Calculated properties

Task: estimate the DFT (PBEsol) result for W [Im-3m].
Answer: mean linear thermal expansivity at 300 K 4.404 ×10⁻⁶ K⁻¹, Grüneisen parameter at 300 K 1.701, isobaric heat capacity C_p at T = 300 K 24.18 J/(mol K) and entropy at 298.15 K 32.95 J/(mol K)
In experiments on it, the linear thermal expansion coefficient is 4.5 10⁻⁶/K (α, bcc), the Grüneisen parameter is 1.54 (293 K), the heat capacity is 24.5 J/(mol K) (bcc, 298 K) and the standard entropy is 7.8 cal/(mol K) (Na type (bcc), 298 K).

Task: estimate the PET-OMAD-S (machine-learned potential) result for monoclinic SrMg2Sb2 [C2/m, #12].
Answer: mean linear thermal expansivity at 300 K 16.32 ×10⁻⁶ K⁻¹, Grüneisen parameter at 300 K 1.403, isobaric heat capacity C_p at T = 300 K 121.45 J/(mol K) and entropy at 298.15 K 191.50 J/(mol K)

Task: estimate the PET-MAD, harmonic, on a structure that the potential relaxed and DFT didn't result for hexagonal YAg2Zn3 [P6/mmm, #191] (element: Y).
Answer: upper-to-lower edge frequency ratio of the lowest phonon band gap (machine-learning potential, 1 if no gap) 1, zero-point energy from a machine-learned potential 22.4 meV/atom, vibrational entropy at 298 K from a machine-learning potential 248.4 J/(mol K), Y-projected average phonon frequency ⟨ω⟩ (ML potential) 114 cm-1, mean force constant of Y from a machine-learned potential 78 N/m and one-dimensional root-mean-square displacement of yttrium at 0 K (MLIP) 0.045 angstrom

Q: What does DFT (PBEsol) give for rhombohedral ZnHgSeTe [R3m, #160]?
A: The lowest zone-centre optic mode frequency (negative when imaginary) is 26.54 cm-1, the mean linear thermal expansivity at 300 K is 6.014 ×10⁻⁶ K⁻¹, the Grüneisen parameter at 300 K is 0.611, the isobaric heat capacity C_p at T = 300 K is 97.24 J/(mol K) and the entropy at 298.15 K is 184.12 J/(mol K).

Task: estimate the PET-OMAD-S (machine-learned potential) result for cubic Cu [Fm-3m, #225].
Answer: mean linear thermal expansivity at 300 K 15.72 ×10⁻⁶ K⁻¹, Grüneisen parameter at 300 K 2.080, isobaric heat capacity C_p at T = 300 K 24.20 J/(mol K) and entropy at 298.15 K 31.75 J/(mol K)
Experimentally, it has a linear thermal expansion coefficient of 17.6 10⁻⁶/K (fcc, 273 to 573 K), a Grüneisen parameter of 2 (295 K, from tabulated expansion), a heat capacity of 24.5 J/(mol K) (300 K) and a standard entropy of 33.1 J/(mol K) (fcc, 298 K).

Q: What does self-consistent phonons (a learned potential corrected by r2SCAN, on DFT's structure as the potential relaxed it when warm) give for MgAgAs-type ErAuSn?
A: The minimum T with no imaginary phonon modes (SCPH + r²SCAN-corrected MLIP) is 0.0 K, the SCPH static frequency of the lowest cell-doubling phonon at 600 K with an r2SCAN-corrected MLIP is 56 cm-1, the static SCPH frequency of the lowest zone-center optical mode at 600 K using an r2SCAN-corrected MLIP is 125 cm-1, the SCPH static frequency of the lowest Γ-point optical mode (if polar) at 600 K with an r2SCAN-corrected MLIP is 125 cm-1, the lowest static mode wavenumber in the superlattice at 600 K from SCPH using an r2SCAN-corrected machine-learned force field is 38 cm-1 and the SCPH vibrational entropy S_vib at 600 K (r2SCAN-corrected potential) is 179.1 J/(mol K).

Task: estimate the DFT (PBEsol) result for trigonal Ru2Ir [P-3m1, #164].
Answer: entropy at 298.15 K 95.04 J/(mol K)

Task: estimate the PET-OMAD-S (machine-learned potential) result for m-ZrO2 (at 12 GPa).
Answer: lowest zone-centre optic mode frequency (negative when imaginary) 183.4 cm-1, mean linear thermal expansivity at 300 K 2.840 ×10⁻⁶ K⁻¹, Grüneisen parameter at 300 K 0.453, isobaric heat capacity C_p at T = 300 K 54.69 J/(mol K) and entropy at 298.15 K 46.83 J/(mol K)
As measured, ZrO2 (P21/c) at ambient pressure has a standard entropy of 50.4 J/(mol K) (298.15 K, evaluated compilation). As measured, ZrO2 (monoclinic, P21/c) at ambient pressure has a linear thermal expansion coefficient of 8 10⁻⁶/K (approximate) and a heat capacity of 56.04 J/(mol K) (298 K).

Task: estimate the DFT (PBEsol) result for rhombohedral LiNO3 [R-3c, #167].
Answer: entropy at 298.15 K 83.85 J/(mol K)
When it is measured, the standard entropy is 90 J/(mol K) (298 K).

Q: What does a learned potential, harmonic, on a structure that the potential relaxed and DFT didn't give for monoclinic Ta3As2O10F [C2, #5]?
A: The upper-to-lower edge frequency ratio of the lowest phonon band gap (machine-learning potential, 1 if no gap) is 1, the zero-point energy from a machine-learned potential is 71.2 meV/atom and the vibrational entropy at 298 K from a machine-learning potential is 309 J/(mol K).

Q: What does DFT (PBEsol) give for tetragonal ordered Ge0.125Si0.875 [P-4m2, #115]?
A: The lowest zone-centre optic mode frequency (negative when imaginary) is 101.4 cm-1, the mean linear thermal expansivity at 300 K is 2.869 ×10⁻⁶ K⁻¹, the Grüneisen parameter at 300 K is 0.469, the isobaric heat capacity C_p at T = 300 K is 20.41 J/(mol K) and the entropy at 298.15 K is 21.05 J/(mol K).

Task: estimate the r2SCAN+rVV10, harmonic result for trigonal FrRa2SbBr2 [P-3m1, #164].
Answer: upper bound over lower bound of the lowest forbidden phonon frequency range (DFT-r2SCAN, 1 if there is none) 1, E_ZPE (r2SCAN) 11.9 meV/atom and lattice vibrational entropy (r2SCAN, T = 298 K) 339.6 J/(mol K)

Task: estimate the PET-OMAD-S (machine-learned potential) result for B19 MoIr [Pmma, #51].
Answer: lowest zone-centre optic mode frequency (negative when imaginary) 112.7 cm-1, mean linear thermal expansivity at 300 K 6.255 ×10⁻⁶ K⁻¹, Grüneisen parameter at 300 K 2.128, isobaric heat capacity C_p at T = 300 K 47.76 J/(mol K) and entropy at 298.15 K 64.34 J/(mol K)

Q: What does PET-OMAD-S (machine-learned potential) give for wurtzite SiC?
A: The lowest zone-centre optic mode frequency (negative when imaginary) is 256.7 cm-1, the mean linear thermal expansivity at 300 K is 2.493 ×10⁻⁶ K⁻¹, the CTE perpendicular to c at 300 K is 1.629 ×10⁻⁶ K⁻¹, the linear expansion coefficient α_∥c at 300 K is 4.222 ×10⁻⁶ K⁻¹, the Grüneisen parameter at 300 K is 0.727 and the isobaric heat capacity C_p at T = 300 K is 27.30 J/(mol K).
When SiC (6H, P63mc) is measured, the linear thermal expansion coefficient is 4.46 10⁻⁶/K (in the basal plane). When SiC (phase not stated) is measured, the linear thermal expansion coefficient is 4.5 10⁻⁶/K (nominal average), the Grüneisen parameter is 0.76 (high-temperature value, thermal expansion) and the heat capacity is 27 J/(mol K) (293 K, high purity). When SiC (α, hexagonal, P63mc) is measured, the linear thermal expansion coefficient is 4.8 10⁻⁶/K (single crystal, along c, 293 to 1073 K).

Q: What does PBEsol+DMFT at 600 K with a fixed double counting give for LiCo3S8 [R-3] (double counting: fixed, kelvin: 600)?
A: The magnetic-ion character at the poorer band edge in DMFT, set to 0 if gapless or if a wide band determines the gap is 0.0 % and the electronic heat capacity coefficient by DMFT is 43 mJ/(mol K²).

Task: estimate the DFT (PBEsol) result for BaMg2SbAs [C2/m].
Answer: mean linear thermal expansivity at 300 K 13.12 ×10⁻⁶ K⁻¹, Grüneisen parameter at 300 K 1.260, isobaric heat capacity C_p at T = 300 K 120.25 J/(mol K) and entropy at 298.15 K 184.70 J/(mol K)

Q: What does PET-OMAD-S (machine-learned potential) give for A-type Y2O3?
A: The lowest zone-centre optic mode frequency (negative when imaginary) is 138.7 cm-1, the mean linear thermal expansivity at 300 K is 12.01 ×10⁻⁶ K⁻¹, the CTE perpendicular to c at 300 K is 8.280 ×10⁻⁶ K⁻¹, the linear expansion coefficient α_∥c at 300 K is 19.45 ×10⁻⁶ K⁻¹, the Grüneisen parameter at 300 K is 2.014 and the isobaric heat capacity C_p at T = 300 K is 103.50 J/(mol K).
Measurements on Y2O3 (Ia-3) find a linear thermal expansion coefficient of 8.1 10⁻⁶/K (polycrystal, 298 to 1273 K, interferometric dilatometry) and a heat capacity of 104 J/(mol K) (300 K, Raytran commercial grade). Measurements on Y2O3 (bcc, Ia-3) find a Grüneisen parameter of 1.09 (high-temperature value, thermal expansion). Measurements on Y2O3 (cubic, Ia-3) find a linear thermal expansion coefficient of 7.1 10⁻⁶/K (ceramic, mean, up to 1000 C, in argon, quartz dilatometer) and a linear thermal expansion coefficient of 6.6 10⁻⁶/K (ceramic).

Q: What does r2SCAN+U, harmonic give for monoclinic Li2CoAlO4 [C2/m, #12]?
A: The S_vib (298 K, r2SCAN+U) is 96.0 J/(mol K), the r2SCAN+U frequency of the lowest cell-doubling zone-boundary phonon (imaginary modes listed as negative) is 96 cm-1, the first phononic bandgap edge ratio f_upper/f_lower from r2SCAN+U (1 when there is no gap) is 1, the r2SCAN+U maximum zone-center phonon frequency without the nonanalytic correction is 667 cm-1, the wavenumber of the largest imaginary mode at the r²SCAN+U level (written as negative, 0 if absent) is 0 cm-1 and the lowest optical phonon frequency at Γ from r2SCAN+U (negative if imaginary) is 249 cm-1.

Task: estimate the a learned potential, quasi-harmonic to first order, at constant pressure, on a structure that the potential relaxed and DFT didn't result for orthorhombic LuMnC2 [Pnma, #62].
Answer: molar heat capacity C_p at 300 K using a machine-learning force field 78.8 J/(mol K)

Q: What does DFT (PBEsol) give for 2H-AgGaO2?
A: The lowest zone-centre optic mode frequency (negative when imaginary) is 39.62 cm-1, the mean linear thermal expansivity at 300 K is 8.076 ×10⁻⁶ K⁻¹, the CTE perpendicular to c at 300 K is 10.24 ×10⁻⁶ K⁻¹, the linear expansion coefficient α_∥c at 300 K is 3.747 ×10⁻⁶ K⁻¹, the Grüneisen parameter at 300 K is 1.318 and the isobaric heat capacity C_p at T = 300 K is 80.64 J/(mol K).

Q: What does DFT (PBEsol) give for rhombohedral NaHF2 [R-3m, #166]?
A: The entropy at 298.15 K is 88.36 J/(mol K).
As measured, NaHF2 (R-3m) has a standard entropy of 90.92 J/(mol K) (298 K).

Q: What does DFT (PBEsol) give for A15 V3Sn?
A: The lowest zone-centre optic mode frequency (negative when imaginary) is 93.05 cm-1, the mean linear thermal expansivity at 300 K is 8.607 ×10⁻⁶ K⁻¹, the Grüneisen parameter at 300 K is 1.710, the isobaric heat capacity C_p at T = 300 K is 97.28 J/(mol K) and the entropy at 298.15 K is 120.04 J/(mol K).
In the lab, it shows a standard entropy of 124.7 J/(mol K) (cubic, 298 K).

Task: estimate the DFT (PBEsol) result for half-Heusler TiPdGe.
Answer: lowest zone-centre optic mode frequency (negative when imaginary) 207.3 cm-1, average electronic part of the relative permittivity 21.58, mean linear thermal expansivity at 300 K 7.852 ×10⁻⁶ K⁻¹, Grüneisen parameter at 300 K 1.563, isobaric heat capacity C_p at T = 300 K 70.05 J/(mol K) and entropy at 298.15 K 88.65 J/(mol K)

Q: What does r2SCAN, harmonic give for hexagonal CaCu3Zn2 [P6/mmm, #191]?
A: The upper bound over lower bound of the lowest forbidden phonon frequency range (DFT-r2SCAN, 1 if there is none) is 1, the E_ZPE (r2SCAN) is 27.9 meV/atom and the lattice vibrational entropy (r2SCAN, T = 298 K) is 212.4 J/(mol K).

Q: What does DFT-LDA give for NaCl-type LiH (at 20 GPa)?
A: The mean linear thermal expansivity at 300 K is 8.061 ×10⁻⁶ K⁻¹, the Grüneisen parameter at 300 K is 0.837, the isobaric heat capacity C_p at T = 300 K is 19.562 J/(mol K) and the entropy at 298.15 K is 10.910 J/(mol K).
As measured, LiH (Fm-3m) at ambient pressure has a linear thermal expansion coefficient of 34.3 10⁻⁶/K (298 K) and a heat capacity of 6.689 cal/(mol K) (298 K). As measured, LiH (cubic, Fm-3m) at ambient pressure has a standard entropy of 20 J/(mol K).

Q: What does a learned potential, harmonic, on a structure that the potential relaxed and DFT didn't give for hexagonal BaCaBiH [P-6m2, #187] (element: Ba)?
A: The upper-to-lower edge frequency ratio of the lowest phonon band gap (machine-learning potential, 1 if no gap) is 1.25, the zero-point energy from a machine-learned potential is 45.7 meV/atom, the vibrational entropy at 298 K from a machine-learning potential is 144.8 J/(mol K), the Ba-projected average phonon frequency ⟨ω⟩ (ML potential) is 72 cm-1 and the one-dimensional root-mean-square displacement of barium at 298 K (MLIP) is 0.122 angstrom.

Q: What does PET-OMAD-S (machine-learned potential) give for tetragonal CoOsAl2 [P4/mmm, #123]?
A: The mean linear thermal expansivity at 300 K is 8.139 ×10⁻⁶ K⁻¹, the Grüneisen parameter at 300 K is 1.748, the isobaric heat capacity C_p at T = 300 K is 88.72 J/(mol K) and the entropy at 298.15 K is 97.72 J/(mol K).

Q: What does DFT (PBEsol) give for tetragonal ordered AlSb0.5As0.5 [P-4m2, #115]?
A: The mean linear thermal expansivity at 300 K is 4.072 ×10⁻⁶ K⁻¹, the Grüneisen parameter at 300 K is 0.525, the isobaric heat capacity C_p at T = 300 K is 45.06 J/(mol K) and the entropy at 298.15 K is 61.32 J/(mol K).

Q: What does PET-MAD, harmonic (on a structure that the potential relaxed and DFT didn't) give for BaMg5Sb4 [I-4m2] (element: Ba)?
A: The upper-to-lower edge frequency ratio of the lowest phonon band gap (machine-learning potential, 1 if no gap) is 1.19, the zero-point energy from a machine-learned potential is 28.6 meV/atom, the vibrational entropy at 298 K from a machine-learning potential is 377 J/(mol K), the harmonic heat capacity at 298 K by a learned potential is 235 J/(mol K) and the Ba-projected average phonon frequency ⟨ω⟩ (ML potential) is 55 cm-1.

Q: What does PBEsol, harmonic, at constant volume give for TlPaO4 [R-3m]?
A: The constant-volume heat capacity at 298 K (PBEsol, harmonic approximation) is 124.8 J/(mol K).

Q: What does PET-OMAD-S (machine-learned potential) give for chalcopyrite CuGaTe2?
A: The mean linear thermal expansivity at 300 K is 8.525 ×10⁻⁶ K⁻¹, the Grüneisen parameter at 300 K is 0.919, the isobaric heat capacity C_p at T = 300 K is 96.64 J/(mol K) and the entropy at 298.15 K is 164.00 J/(mol K).
In the lab, it shows a linear thermal expansion coefficient of 6.9 10⁻⁶/K.

Q: What does a learned potential, harmonic, on a structure that the potential relaxed and DFT didn't give for Na5LiB2P4 [P-1]?
A: The upper-to-lower edge frequency ratio of the lowest phonon band gap (machine-learning potential, 1 if no gap) is 1.08, the zero-point energy from a machine-learned potential is 47.5 meV/atom and the vibrational entropy at 298 K from a machine-learning potential is 348 J/(mol K).